Computed values

Compound, Space group, Theory, Remark, Result, observed
SrLa₃Mn₃AlSi₄B₁₂, #1, DFT-r2SCAN, -, largest atomic magnetic moment 3.54 μ_B; spontaneous magnetization 0.00 T; abs((N_↑ − N_↓)/(N_↑ + N_↓)) at E_F 0.00 %; energetic preference for ferromagnetism over the lowest-lying alternative ordering -95 meV per magnetic atom, -
nickel hexathiohypodiphosphate (NiPS₃), #12, r2SCAN+rVV10, -, largest atomic magnetic moment 1.39 μ_B; spontaneous magnetization 0.00 T; energetic preference for ferromagnetism over the lowest-lying alternative ordering -54 meV per magnetic atom, "ordered moment 1.05 μB (for Ni, by neutron diffraction)"
Ag6MnTaSe8, F-43m, DFT-r2SCAN, -, largest atomic magnetic moment 2.89 μ_B; spontaneous magnetization 0.00 T; energetic preference for ferromagnetism over the lowest-lying alternative ordering -11 meV per magnetic atom, -
La₄CuMn₃P₃O₄Te, #129, DFT-r2SCAN, -, largest atomic magnetic moment 3.75 μ_B; spontaneous magnetization 0.00 T; energetic preference for ferromagnetism over the lowest-lying alternative ordering -465 meV per magnetic atom, -
Ca₂GdRuO₆, #12, r2SCAN+rVV10, -, largest atomic magnetic moment 6.81 μ_B; spontaneous magnetization 0.00 T; energetic preference for ferromagnetism over the lowest-lying alternative ordering -33 meV per magnetic atom, -
Ag3PbF6, Cmmm, DFT-r2SCAN, the magnetic order is undecided, largest atomic magnetic moment 0.46 μ_B; spontaneous magnetization 0.07 T; energetic preference for ferromagnetism over the lowest-lying alternative ordering -1 meV per magnetic atom, -
Ni₆Pd₉In, #123, DFT-r2SCAN, the magnetic order is undecided, largest atomic magnetic moment 1.01 μ_B; spontaneous magnetization 0.41 T; abs((N_↑ − N_↓)/(N_↑ + N_↓)) at E_F 78 %; energetic preference for ferromagnetism over the lowest-lying alternative ordering 1 meV per magnetic atom, -
Co₄Ni₇PdH, #123, DFT-r2SCAN, -, largest atomic magnetic moment 2.03 μ_B; spontaneous magnetization 1.07 T; abs((N_↑ − N_↓)/(N_↑ + N_↓)) at E_F 68 %; energetic preference for ferromagnetism over the lowest-lying alternative ordering 16 meV per magnetic atom, -
CsNi₁₂CuZn₉As₂, #123, DFT-r2SCAN, the magnetic order is undecided, largest atomic magnetic moment 0.14 μ_B; spontaneous magnetization 0.02 T; abs((N_↑ − N_↓)/(N_↑ + N_↓)) at E_F 9 %; energetic preference for ferromagnetism over the lowest-lying alternative ordering -0.2 meV per magnetic atom, -
LiMn₂Ga, #216, DFT-r2SCAN, -, largest atomic magnetic moment 3.82 μ_B; spontaneous magnetization 0.04 T; abs((N_↑ − N_↓)/(N_↑ + N_↓)) at E_F 21 %; energetic preference for ferromagnetism over the lowest-lying alternative ordering -430 meV per magnetic atom, -
Mg₄Mn₃Ga₃, #204, DFT-r2SCAN, -, largest atomic magnetic moment 3.72 μ_B; spontaneous magnetization 0.00 T; abs((N_↑ − N_↓)/(N_↑ + N_↓)) at E_F 0.00 %; energetic preference for ferromagnetism over the lowest-lying alternative ordering -181 meV per magnetic atom, -
HfCo₄Ge₂, #136, DFT-r2SCAN, -, largest atomic magnetic moment 1.67 μ_B; spontaneous magnetization 0.79 T; abs((N_↑ − N_↓)/(N_↑ + N_↓)) at E_F 27 %; energetic preference for ferromagnetism over the lowest-lying alternative ordering 54 meV per magnetic atom, -
Ir₄O, #221, DFT-r2SCAN, -, largest atomic magnetic moment 0.52 μ_B; spontaneous magnetization 0.43 T; abs((N_↑ − N_↓)/(N_↑ + N_↓)) at E_F 11 %; energetic preference for ferromagnetism over the lowest-lying alternative ordering 19 meV per magnetic atom, -
TcCo₂Ga₄, #123, DFT-r2SCAN, the magnetic order is undecided, largest atomic magnetic moment 0.77 μ_B; spontaneous magnetization 0.00 T; abs((N_↑ − N_↓)/(N_↑ + N_↓)) at E_F 0.00 %; energetic preference for ferromagnetism over the lowest-lying alternative ordering -2 meV per magnetic atom, -
Ti₂NbCr₃Ge₃, #38, DFT-r2SCAN, -, largest atomic magnetic moment 2.51 μ_B; spontaneous magnetization 0.47 T; abs((N_↑ − N_↓)/(N_↑ + N_↓)) at E_F 43 %; energetic preference for ferromagnetism over the lowest-lying alternative ordering 156 meV per magnetic atom, -
Gd₂W₄O₁₅, #14, BEEF-vdW, the magnetic order is undecided, largest atomic magnetic moment 6.85 μ_B; spontaneous magnetization 0.00 T; energetic preference for ferromagnetism over the lowest-lying alternative ordering 0.0 meV per magnetic atom, -
CuTi₂O₅, #15, r2SCAN+U, -, largest atomic magnetic moment 0.71 μ_B; spontaneous magnetization 0.00 T; energetic preference for ferromagnetism over the lowest-lying alternative ordering -13 meV per magnetic atom, -
Cr₂(OH)₃Cl₃, #8, r2SCAN+U, the magnetic order is undecided, largest atomic magnetic moment 2.44 μ_B; spontaneous magnetization 0.45 T; energetic preference for ferromagnetism over the lowest-lying alternative ordering 0.0 meV per magnetic atom, -
CoInO₃, #186, r2SCAN+U, -, largest atomic magnetic moment 1.78 μ_B; spontaneous magnetization 0.00 T; energetic preference for ferromagnetism over the lowest-lying alternative ordering -11 meV per magnetic atom, -
chromium germanium tritelluride (CrGeTe₃), #43, r2SCAN+rVV10, -, largest atomic magnetic moment 3.22 μ_B; spontaneous magnetization 0.25 T; energetic preference for ferromagnetism over the lowest-lying alternative ordering 19 meV per magnetic atom, "CrGeTe3 (layered van der Waals crystal, ferromagnetic, R-3): ordered moment 3 μB (single crystal, for Cr, 10 K, magnetization); CrGeTe3 (layered van der Waals honeycomb, R-3): saturation moment per atom 0.6 μB (single crystal, 2 K, isothermal magnetization)"
Sc₂Mg₄C, #166, DFT-r2SCAN, the magnetic order is undecided, largest atomic magnetic moment 0.11 μ_B; spontaneous magnetization 0.06 T; abs((N_↑ − N_↓)/(N_↑ + N_↓)) at E_F 7 %, -
Co₂Mo₅N₈, #10, DFT-r2SCAN, -, largest atomic magnetic moment 2.27 μ_B; spontaneous magnetization 0.00 T; abs((N_↑ − N_↓)/(N_↑ + N_↓)) at E_F 0.00 %; energetic preference for ferromagnetism over the lowest-lying alternative ordering -74 meV per magnetic atom, -
CoFe4In3O12, P63/mmc, r2SCAN+U, the magnetic order is undecided, largest atomic magnetic moment 3.83 μ_B; spontaneous magnetization 0.00 T, -
Co₂B₂O₃Se₃, #2, r2SCAN+rVV10, the magnetic order is undecided, largest atomic magnetic moment 0.45 μ_B; spontaneous magnetization 0.02 T; abs((N_↑ − N_↓)/(N_↑ + N_↓)) at E_F 8 %; energetic preference for ferromagnetism over the lowest-lying alternative ordering 0.0 meV per magnetic atom, -
Fe₃Al₄Si, #15, DFT-r2SCAN, the magnetic order is undecided, largest atomic magnetic moment 1.91 μ_B; spontaneous magnetization 0.56 T; abs((N_↑ − N_↓)/(N_↑ + N_↓)) at E_F 52 %, -
HfNb12O29, I-4m2, DFT-r2SCAN, the magnetic order is undecided, largest atomic magnetic moment 0.09 μ_B; spontaneous magnetization 0.02 T; abs((N_↑ − N_↓)/(N_↑ + N_↓)) at E_F 20 %; energetic preference for ferromagnetism over the lowest-lying alternative ordering 1 meV per magnetic atom, -
Cs₁₀Ag₅MnTa₄Te₂₀, #15, r2SCAN+rVV10, -, largest atomic magnetic moment 3.12 μ_B; spontaneous magnetization 0.00 T; energetic preference for ferromagnetism over the lowest-lying alternative ordering -7 meV per magnetic atom, -
MnCr2O8, P-3, r2SCAN+U, the magnetic order is undecided, largest atomic magnetic moment 2.53 μ_B; spontaneous magnetization 0.24 T; energetic preference for ferromagnetism over the lowest-lying alternative ordering 0.0 meV per magnetic atom, -
Al₂HfN₃, #156, DFT-r2SCAN, the magnetic order is undecided, largest atomic magnetic moment 0.06 μ_B; spontaneous magnetization 0.01 T; abs((N_↑ − N_↓)/(N_↑ + N_↓)) at E_F 16 %, -
FeCo₂Si₆, #139, DFT-r2SCAN, -, largest atomic magnetic moment 0.97 μ_B; spontaneous magnetization 0.00 T; abs((N_↑ − N_↓)/(N_↑ + N_↓)) at E_F 0.00 %; energetic preference for ferromagnetism over the lowest-lying alternative ordering -28 meV per magnetic atom, -
Rb8Cu5Pd7S16, P-1, r2SCAN+rVV10, the magnetic order is undecided, largest atomic magnetic moment 0.37 μ_B; spontaneous magnetization 0.01 T; energetic preference for ferromagnetism over the lowest-lying alternative ordering -18.1 meV per magnetic atom, -
MnFeO₃, #146, DFT-r2SCAN, -, largest atomic magnetic moment 3.71 μ_B; spontaneous magnetization 0.35 T; abs((N_↑ − N_↓)/(N_↑ + N_↓)) at E_F 100 %; energetic preference for ferromagnetism over the lowest-lying alternative ordering -204 meV per magnetic atom, -